Simulation summary

At the PET-OMat-S (machine-learned potential) level, Ti4NiPd (space group P4/mmm) shows a lowest zone-center optical phonon frequency (negative if imaginary) of 101.6 1/cm.
According to r2SCAN+rVV10, SnNb7S16 (space group Pmma) has a density of 4.43 g/cc, a formation energy ΔEcp relative to the most competing phases of 69 meV atom⁻¹ and a cohesive energy of 5.24 eV atom⁻¹.
According to r²SCAN, Sc6ZnAl3 (space group P21/m) has an EFG tensor eigenvalue Vzz for Zn of -1.43 ×10²¹ V/m², an electric field gradient asymmetry η at the zinc nucleus of 0.24, an absolute value of eQV_zz/h at the zinc nucleus of 4.21 MHz and a position of the highest-frequency peak in the zinc NQR spectrum of 1.25 MHz.
At the LDA (VWN) level, β-PbO2 (space group P42/mnm) shows a calculated energy gap of 0.0 eV. Measurements on it find an optical gap of 1.7 eV (β).
According to AK13, YSbV2O8 (space group P2) has a calculated minimum direct band gap of 2.725 eV.
According to r2SCAN+rVV10, ordered Ba0.5Ca0.5Se (space group R-3m) has an elastic constant C11 of 78.8 GPa, an elastic constant C12 of 25.3 GPa, an elastic constant C13 of 32.5 GPa, an elastic constant C33 of 78.2 GPa, an elastic constant C44 of 36.9 GPa and an elastic constant C14 of 10.5 GPa.
According to PBEsol, Hf2NbIn (space group P4/mmm) has an incompressibility of 119 GPa.
According to r2SCAN+rVV10, KUI6 (space group C2/m) has a calculated direct band gap of 1.09 eV and a calculated band gap in the presence of spin-orbit coupling of 1.03 eV.
At the r2SCAN+rVV10 with HSE06 band edges level, interstitial Te in Mg2HgTe3 (space group Cc) (remark: further charges may be stable) shows a (+3/+2) level relative to the valence band maximum of 0.04 eV, a (+3/+2) level's depth below the conduction band minimum of 2.04 eV, a (+2/0) level relative to the valence band maximum of 0.36 eV and a (+2/0) level's depth below the conduction band minimum of 1.72 eV.
According to HSE06 + SOC, holes in SrO (space group Pm-3m) has a Seebeck coefficient (1e+18 cm⁻³ doping, 600 K) of 768 μV/K, a Seebeck coefficient (1e+19 cm⁻³ doping, 600 K) of 570 μV/K, a Seebeck coefficient (1e+20 cm⁻³ doping, 600 K) of 374 μV/K and a Seebeck coefficient (1e+21 cm⁻³ doping, 600 K) of 197 μV/K.
At the r2SCAN+rVV10 level, C9H14N2O2S2 (space group P-1) shows an elastic constant C11 of 29.2 GPa, an elastic constant C12 of 4.0 GPa, an elastic constant C13 of 3.8 GPa, an elastic constant C22 of 17.9 GPa, an elastic constant C23 of 10.3 GPa and an elastic constant C33 of 22.4 GPa.
At the r²SCAN level, Zn3Al2Cr12Se24 (space group I-4m2) shows a mean atoms-in-molecules (AIM) charge on Zn of 0.84 e, a mean atoms-in-molecules (AIM) charge on Al of 2.21 e, a mean atoms-in-molecules (AIM) charge on Cr of 1.28 e and a mean atoms-in-molecules (AIM) charge on Se of -0.93 e.
At the HSE06 level, K3SeBrF6 (space group P4/mbm) shows a calculated energy gap of 5.5 eV.
According to r2SCAN+rVV10, Ag2NCl3 (space group C2/m) has an average volume per atom of 23 Å³ per atom.
According to r2SCAN+rVV10, Li2PaSn3Se6 (space group C2/m) has a hull distance of 65 meV atom⁻¹, a cohesive energy of 4.01 eV atom⁻¹, a density of 5.83 g/cc and a heat of formation with spin-orbit effects included of -0.945 eV atom⁻¹.
According to r2SCAN+U and HSE06, Na2MnGeO4 (space group Pc) has a highest polar LO phonon frequency of 792 1/cm.
At the r²SCAN level, ScNiAl3 (space group P21/m) shows a density of states at the Fermi level of 0.41 per eV per atom.
According to HSE12s, KAgSe (space group Cmcm) (remark: without LO-TO splitting) has a highest optical phonon frequency at Γ of 241 1/cm.
According to PBEsol, BaRuNiGe2 (space group I-4m2) has a product of resistivity and electron mean free path in the ab plane of 31.57 10⁻¹⁶ Ω m², a ρλ product along [001] of 19.74 10⁻¹⁶ Ω m², a Poisson's ratio νH in the Hill approximation of 0.260, an aggregate compressional wave velocity VP of 4.139 km/s, a shear sound speed (polycrystalline) of 2.357 km/s and an elastic Debye temperature θD of 287.6 K.
At the r²SCAN level, RhIrO4 (space group Cmmm) shows a paramagnetic Curie temperature θp of 20 K.
At the r2SCAN+rVV10 level, a film of Ba2MgWO6(110) on CsS(011) shows an ideal work of separation (W_sep) of 0.41 J m⁻², a shortest nearest-neighbour distance across the interface of 2.73 Å and an interface dipole Δ of 1.39 eV.
According to r2SCAN+rVV10, K2ScCrSe4 (space group P2/m) has an E_form of -1.5 eV atom⁻¹.
According to r²SCAN, Ac2HgO4 (space group C2/m) has a mean atoms-in-molecules (AIM) charge on Hg of 0.80 e, a mean atoms-in-molecules (AIM) charge on Ac of 2.26 e and a mean atoms-in-molecules (AIM) charge on O of -1.33 e.
According to PBEsol, BaO2 (space group Cmcm) (remark: without LO-TO splitting) has a highest optical phonon frequency at Γ of 895 1/cm. When BaO2 (I4/mmm) is measured, the highest zone-centre phonon is 843 cm⁻¹ (powder, Raman).
At the r2SCAN+rVV10 level, ordered InAs0.25P0.75 (space group P-43m) (temperature: 300 K) shows a 50% thermal conductivity accumulation frequency of 40 1/cm and a 90% thermal conductivity accumulation frequency of 74 1/cm.
At the PET-OMat-S (machine-learned potential) level, SrMgGa4 (space group P-6m2) (remark: without LO-TO splitting) shows a highest optical phonon frequency at Γ of 190 1/cm.
At the HSE06 level, ZnSiAsP (space group Cc) shows a calculated energy gap of 1.8 eV.
According to SevenNet-l3i5+D3(BJ) (machine-learned potential), KCdCO3Cl (space group P-6m2) has a lowest zone-center optical phonon frequency (negative if imaginary) of -176.9 1/cm.
At the r²SCAN level, the GaN(0001)/Y5Si3 interface shows a γ_int of 0.71 J m⁻².
At the HSE06 level, the (100) face of Rb8Fe2O7 (space group P21/c) (outermost layer O, subsurface Rb, from the bulk band edges) shows a surface ionisation energy of 3.1 eV.
According to r²SCAN, Sc3Ti4WN8 (space group C2/m) has a density of 6.38 g/cc, a cohesive energy of 6.64 eV atom⁻¹ and a DOS at the Fermi level of 0.37 per eV per atom.
According to r2SCAN+rVV10, C11H18EuI2N4O3 (space group P-1) has an average volume per atom of 11 Å³ per atom.